H has a first electron affinity of 73 kJ/mol. The first electron affinity of He is not positive, as its atom forms no stable anion. The measured first electron affinity of Li is 60 kJ/mol. The first electron affinity of Be is not positive, as its atom forms no stable anion. The measured first electron affinity of B is 27 kJ/mol. C has a first electron affinity of 122 kJ/mol. N has no positive first electron affinity: its atomic anion is unbound. Tables give the first electron affinity of O as 141 kJ/mol. F has a first electron affinity of 328 kJ/mol. The first electron affinity of Ne is not positive, as its atom forms no stable anion.